We ran r2SCAN+SOC on electron carriers in α-Na2B12H12 and found that its peak τ-scaled power factor σS²/τ at 300 K is 3.0 ×10¹⁰ W/(m K² s), its peak τ-scaled power factor σS²/τ at 600 K is 8.5 ×10¹⁰ W/(m K² s) and its peak τ-scaled power factor σS²/τ at 900 K is 15 ×10¹⁰ W/(m K² s). When holes in BaSrGa4O8 (#44) is calculated with HSE06+SOC, the peak τ-scaled power factor σS²/τ at 300 K is 11 ×10¹⁰ W/(m K² s), the peak τ-scaled power factor σS²/τ at 600 K is 14 ×10¹⁰ W/(m K² s) and the peak τ-scaled power factor σS²/τ at 900 K is 13 ×10¹⁰ W/(m K² s). When CoNiPd2 (#187) is calculated with r2SCAN meta-GGA (remark: doubtful: it includes the strain energy of another functional's geometry), the ΔE_f is 0.09 eV per atom. When the 121Sb Mössbauer spectrum of Y10Sn3Sb3 (P-62m) is calculated with r2SCAN meta-GGA, the isomer shift (IS) at the Sb site relative to InSb is 1.56 mm/s, the Sb quadrupole coupling constant is -3.65 mm/s, the EFG V_zz (Sb) is 8.32 ×10²¹ V/m² and the η_Q(Sb) is 0.07. When CsFeF6 (#148) is calculated with PET-OMat-S (machine-learned potential), the elastic stiffness coefficient c44 is 4.48 GPa, the VRH Poisson's ratio is 0.304, the polycrystalline P-wave velocity is 2.429 km s⁻¹, the transverse wave speed c_T in a polycrystalline solid is 1.288 km s⁻¹ and the Debye temperature from elastic wave velocities is 161.5 K. When SbSiTe4 (#194) is calculated with r2SCAN+rVV10, the volume is 29.7 Å^3/atom. When CsLiMoO4 (#216) is calculated with r2SCAN meta-GGA, the highest-frequency O NQR line is 0.206 MHz. When Sc4ZnGaAl2 (#166) is calculated with r2SCAN meta-GGA, the ΔE_f is -0.50 eV per atom. We ran rev-vdW-DF2 on HgTe (F-43m) and found that its polycrystalline shear modulus G is 12.0 GPa, its E_iso is 32.4 GPa, its aggregate Poisson's ratio is 0.356, its elastic stiffness coefficient c11 is 46.0 GPa, its elastic stiffness coefficient c12 is 33.1 GPa and its elastic stiffness coefficient c13 is 33.1 GPa. As measured, HgTe (F-43m) has a shear modulus of 14.7 GPa, a Young's modulus of 39.4 GPa (290 K, Hill average from single-crystal stiffnesses), a Poisson's ratio of 0.344 (isotropic average of measured elastic constants), a C11 of 54.8 GPa (zincblende, 290 K) and a C12 of 38.1 GPa (zincblende, 290 K). We ran PET-OMat-S (machine-learned potential) on TaTi3C2Ge2 (#25) and found that its volume is 14.4 Å^3/atom. When Ag3TaO4 (C2/c) is calculated with r2SCAN shifted to the HSE06 gap, the long-wavelength limit of the optical refractive index n_∞ is 2.20, the ε_inf is 4.84, the RI at 589 nm is 2.33, the birefringence Δn at long wavelengths is 0.078, the birefringence value (Δn) at λ = 589 nm is 0.155 and the photon energy at which the direct absorption coefficient reaches 1 μm⁻¹ is 2.56 eV. We ran r2SCAN meta-GGA on Mg8Al (I4/mmm) and found that its mean Bader effective charge Q_B of Mg is 0.49 e and its mean Bader effective charge Q_B of Al is -3.91 e.